We ran r2SCAN with spin–orbit coupling on hexagonal BaAl$_{2}$O$_{4}$ (P6$_{3}$) and found that its r2SCAN gap with the coupling is 4.76 eV. In the lab, BaAl2O4 (P63) shows an optical gap of 6.5 eV (roughly, at 10 K, by ultraviolet excitation spectroscopy, on a powder). We ran r²SCAN on Sr3Sn4 (Immm) and found that its states at the Fermi level is 0.42 per eV per atom.